Calculated properties

## In₂Ga₂SSe₃ (P3m1)
PBEsol+D3(BJ) results
calculated band gap: 0.31 eV

## Ga₂SnTeSe₂ (P3m1)
hybrid DFT (HSE06) results
calculated band gap: 0.87 eV

## Ga₃AlP₄ (P4̄m2)
HSE06@PBE results
calculated band gap: 2.24 eV

## Ca₂BeN₂ (I4/mmm)
DFT (r2SCAN) results
calculated band gap: 1.47 eV

## thortveitite-type scandium pyrogermanate (C2/m)
hybrid DFT (HSE06) results
calculated band gap: 6.37 eV

## CdPdF₆ (R3̄)
PBE0@PBE results
calculated band gap: 4.76 eV

## CaVO₃(OH) (Cm)
DFT (r2SCAN) results
calculated band gap: 0.84 eV

## BaRh₂Si₂ (I4/mmm)
DFT (PBEsol) results
calculated band gap: 0.00 eV

## CaZn₂Si₂ (I4/mmm)
DFT (PBE) results
calculated band gap: 0.00 eV

## zinc-blende cadmium sulfide
GW (G₀W₀@PBE) results
calculated band gap: 1.95 eV
experiment: band gap = 2.42 eV (sphalerite, 298 K)

## K₄Hf₃Se₁₄ (C2/c)
r2SCAN+rVV10 results
calculated band gap: 1.90 eV
experiment: band gap = 2.02 eV (optical)

## Na₂AuSb (Cmcm)
GW (G₀W₀@PBEsol) results
calculated band gap: 0.53 eV

## Y₂HfGeO₇ (Cm), ε_[010] = +0.8%, uniaxial
HSE06@PBE results
calculated band gap: 6.06 eV

## Rb2NaGaAs2 (Pccm)
DD-r2SCANH with spin-orbit coupling results
calculated band gap: 1.77 eV

## LiPF6 (R-3)
HSE06@PBE results
calculated band gap: 10.44 eV

## Cu₃In₅Sn₃Sb (Amm2)
r2SCAN+D3(BJ) results
calculated band gap: 0.00 eV

## LiMg₂AlF₈ (Cmm2)
DFT (r2SCAN) results
calculated band gap: 8.40 eV

## GeBrF (P2₁2₁2₁)
hybrid DFT (HSE06) results
calculated band gap: 3.94 eV

## Cs3Au3Sb2 (R-3m), start: HSE06
GW (G₀W₀@HSE06) results
calculated band gap: 2.19 eV

## HfNiGe (F4̄3m)
PBE0 results
calculated band gap: 1.41 eV

## YTlSe₂ (R3̄m)
DFT (PBEsol) results
calculated band gap: 0.91 eV

## CsSbO₃ (R3̄)
DFT (r2SCAN) results
calculated band gap: 3.41 eV

## BeSn(PO₄)₂ (P4̄)
r2SCAN+rVV10 results
calculated band gap: 3.74 eV

## rock-salt strontium sulfide, ε_[001] = -1%, uniaxial
DFT (PBEsol) results
calculated band gap: 2.25 eV
experiment: unstrained SrS (face-centred cubic, Fm-3m): band gap = 4.3 eV